{"compound": "AuAg2In", "space_group": "P4/mmm", "method": "r2SCAN", "lattice constant a [angstrom]": 4.113, "cell parameter along the c axis [angstrom]": 4.339}
{"compound": "C15 MgCu2", "method": "r²SCAN+D4", "lattice constant a [angstrom]": 6.931, "observed": "a = 7.04 Å (Cu2Mg type (C15))"}
{"compound": "Hf1 Se1 Te1", "space_group": "P3m1", "system": "pressure: 3 GPa", "method": "r²SCAN+D3(BJ)", "lattice constant a [angstrom]": 3.776, "cell parameter along the c axis [angstrom]": 18.75, "density [g/cm3]": 8.288, "mean distance to the closest neighbouring atom [angstrom]": 2.738, "minimum distance from Hf to its nearest neighbors [angstrom]": 2.642, "maximum first-shell bond length around hafnium [angstrom]": 2.854}
{"compound": "Cs4 Ir1 O4", "space_group": "C2/m", "method": "r2SCAN", "lattice constant a [angstrom]": 10.44, "b [angstrom]": 6.726, "cell parameter along the c axis [angstrom]": 6.739, "density [g/cm3]": 5.853, "mean distance to the closest neighbouring atom [angstrom]": 2.393, "interaxial angle β in the conventional cell [deg]": 109.1, "observed": "b = 6.716, c = 6.604 Å (single crystal, X-ray diffraction, on the paper's own axes)"}
{"compound": "Mn3 Te8 V1", "system": "Ga_Mn center in a sheet, sublattice concentration 1/9", "method": "r2SCAN", "lattice constant a [angstrom]": 7.620, "vertical distance between the top and bottom atoms [angstrom]": 3.249, "average distance from the impurity site to the 6 nearest atoms [angstrom]": 2.817, "relative change in area per atom [%]": -0.089}
{"compound": "Mn1 Na1 O2", "space_group": "P2/c", "method": "PBEsol", "lattice constant a [angstrom]": 2.833, "b [angstrom]": 6.292, "cell parameter along the c axis [angstrom]": 5.539, "density [g/cm3]": 4.293, "mean distance to the closest neighbouring atom [angstrom]": 2.013, "interaxial angle β in the conventional cell [deg]": 120.5, "observed": "Mn1 Na1 O2 (β, Pmmn): density = 4.2 g/cm³"}
{"compound": "Al2 Pb1 Rb2 Sn1", "space_group": "P4mm", "method": "r2SCAN", "lattice constant a [angstrom]": 4.682, "cell parameter along the c axis [angstrom]": 9.024, "density [g/cm3]": 4.623, "mean distance to the closest neighbouring atom [angstrom]": 3.113, "minimum distance from Al to its nearest neighbors [angstrom]": 2.856, "maximum first-shell bond length around aluminum [angstrom]": 2.910}
{"compound": "As2 Ge3 Sb1", "space_group": "C2/m", "system": "under biaxial strain of +1.5% in the (001) plane", "method": "HSE06+D3", "lattice constant a [angstrom]": 16.57, "b [angstrom]": 3.945, "cell parameter along the c axis [angstrom]": 9.896, "density [g/cm3]": 5.183, "mean distance to the closest neighbouring atom [angstrom]": 2.483, "minimum distance from Ge to its nearest neighbors [angstrom]": 2.438}
{"compound": "C3H5Cl5NNb", "space_group": "Pna21", "method": "r²SCAN+D3(BJ)", "lattice constant a [angstrom]": 13.38, "b [angstrom]": 9.779, "cell parameter along the c axis [angstrom]": 7.868, "density [g/cm3]": 2.099, "mean distance to the closest neighbouring atom [angstrom]": 1.588, "observed": "a = 13.627, b = 10.111, c = 7.926 Å (293 K, diffraction structure refinement, on the paper's own axes)"}
{"compound": "Ce2O3", "space_group": "P-3m1", "method": "r²SCAN+rVV10", "lattice constant a [angstrom]": 3.863, "cell parameter along the c axis [angstrom]": 6.010, "observed": "a = 3.889, c = 6.054 Å (hexagonal, precipitate in Ti alloy)"}
{"compound": "Br2 Cs1 F1 Sn1", "space_group": "P21/m", "method": "HSE06", "lattice constant a [angstrom]": 8.745, "b [angstrom]": 4.470, "cell parameter along the c axis [angstrom]": 8.881, "density [g/cm3]": 4.312, "mean distance to the closest neighbouring atom [angstrom]": 2.638, "interaxial angle β in the conventional cell [deg]": 107.3}
{"compound": "Al2 Co1 Cu1 Ni1", "space_group": "P3m1", "method": "r2SCAN", "lattice constant a [angstrom]": 3.926, "cell parameter along the c axis [angstrom]": 4.852, "density [g/cm3]": 6.028, "mean distance to the closest neighbouring atom [angstrom]": 2.378, "minimum distance from Ni to its nearest neighbors [angstrom]": 2.321, "maximum first-shell bond length around nickel [angstrom]": 2.621}